First-principles data

tetragonal VRh2Ga (I4/mmm) by PBEsol → lowest zone-centre optic mode frequency (negative when imaginary) 139.2 cm^-1
hexagonal YZnAs (P-6m2) by PET-OMat-S (machine-learned potential) → lowest zone-centre optic mode frequency (negative when imaginary) -42.62 cm^-1
tetragonal Sc2AuZn (P4/mmm) by PBEsol → lowest zone-centre optic mode frequency (negative when imaginary) 17.88 cm^-1
monoclinic PdSiS3 (C2/m), -2.25% axial strain in the [010] direction by rVV10 → lowest zone-centre optic mode frequency (negative when imaginary) 53.74 cm^-1
cubic WCu7 (Fm-3m) by EAM (force field) → lowest zone-centre optic mode frequency (negative when imaginary) -64.38 cm^-1
monoclinic CaZn2PCl3 (Pm), same cell size and shape as CaZn2PBr3 by PET-OMAD-S+D3(BJ) (machine-learned potential) → lowest zone-centre optic mode frequency (negative when imaginary) 45.85 cm^-1
PdCu4 (I4/m), +2.25% uniaxial strain along [001], other dimensions held by r2SCAN → lowest zone-centre optic mode frequency (negative when imaginary) 138.7 cm^-1
orthorhombic Hf2TiN (Cmmm) by HSE06 → lowest zone-centre optic mode frequency (negative when imaginary) 97.67 cm^-1
monoclinic ZnN2F2 (C2/m), at p = 2 GPa by rVV10 → lowest zone-centre optic mode frequency (negative when imaginary) 77.03 cm^-1
CdIn2SiN4 (I-42m), at 15 GPa by MACE-MPA-0 (machine-learned potential) → lowest zone-centre optic mode frequency (negative when imaginary) 94.71 cm^-1
orthorhombic HfPd5 (Cmmm), same cell size and shape as VPd5 by SevenNet-l3i5 (machine-learned potential) → lowest zone-centre optic mode frequency (negative when imaginary) 119.2 cm^-1
rhombohedral ordered In0.25Ga0.75P0.5Sb0.5 (R3m), shear strain of +3% between the [11-20] and [1-100] directions by r2SCAN → lowest zone-centre optic mode frequency (negative when imaginary) 31.64 cm^-1
TiVCr4 (F-43m) by r2SCAN → lowest zone-centre optic mode frequency (negative when imaginary) 230.0 cm^-1
cubic Cu2In (Fd-3m) by PET-OMat-S (machine-learned potential) → lowest zone-centre optic mode frequency (negative when imaginary) 73.27 cm^-1
4H-SnS2 (P63mc), +2% biaxial strain in the (0001) plane by r²SCAN+D3(BJ) → lowest zone-centre optic mode frequency (negative when imaginary) 27.38 cm^-1, κl,avg (300 K) 8.697 W m-1 K-1, κL (⊥ c, 300 K) 12.09 W m-1 K-1, lattice thermal conductivity parallel to c (300 K) 1.921 W m-1 K-1, isotopically pure lattice thermal conductivity κ_pure at 300 K, averaged over x, y and z 8.848 W m-1 K-1 [experiment: SnS2 (P-3m1): thermal conductivity = 3.45 W/(m K) (nanostructure, 16 nm, in the basal plane, 295 K, microfabricated thermoelectric measurement platform)]
CuAu-ordered CuInS2 (P-4m2), +3% biaxial strain in the (100) plane by r2SCAN (remark: doubtful) → lowest zone-centre optic mode frequency (negative when imaginary) 65.91 cm^-1
ZrNbVN3 (P-3m1) by PBEsol → lowest zone-centre optic mode frequency (negative when imaginary) 79.08 cm^-1, phonon-limited basal-plane resistivity at 300 K 26.47 μΩ·cm, phonon contribution to the c-axis resistivity at 300 K 64.52 μΩ·cm, e-ph coupling constant 0.291, electronic mean free path at T = 300 K 6.113 nm
orthorhombic Zr3NiO (Cmcm), (001) biaxial strain, ε∥ = +2%, ε⊥ = 0 by MACE-MPA-0 (machine-learned potential) → lowest zone-centre optic mode frequency (negative when imaginary) 50.90 cm^-1
trigonal Sn3Se4Te2 (P-3m1), +1.6% axial strain in the [11-20] direction by LDA (remark: doubtful: it relaxed to a cell whose proportions differ from the given one's by over 8%) → lowest zone-centre optic mode frequency (negative when imaginary) 20.60 cm^-1
rhombohedral Tl3AsSe3 (R3m), at p = 1.5 GPa by HSE06 → lowest zone-centre optic mode frequency (negative when imaginary) 17.31 cm^-1
tetragonal PbSn4SeTe4 (I4/mmm) by r2SCAN → lowest zone-centre optic mode frequency (negative when imaginary) -51.30 cm^-1
rhombohedral Li2LuO6Cl (R-3), at p = 8 GPa by PBEsol → lowest zone-centre optic mode frequency (negative when imaginary) 150.2 cm^-1, direction-averaged optical dielectric constant 4.298, long-wavelength refractive index n∞ averaged over polarisation directions 2.073, birefringence Δn (ne − no) 0.077
LN-type ZnTiO3, -4.5% uniaxial deformation along [0001], cell otherwise fixed by PBEsol → lowest zone-centre optic mode frequency (negative when imaginary) 128.4 cm^-1, direction-averaged optical dielectric constant 6.353, long-wavelength refractive index n∞ averaged over polarisation directions 2.521, birefringence Δn (ne − no) -0.162
SrPdCuZn (R3m) by PBEsol → lowest zone-centre optic mode frequency (negative when imaginary) 70.43 cm^-1, phonon-limited basal-plane resistivity at 300 K 8.815 μΩ·cm, phonon contribution to the c-axis resistivity at 300 K 31.78 μΩ·cm, e-ph coupling constant 0.314, electronic mean free path at T = 300 K 11.38 nm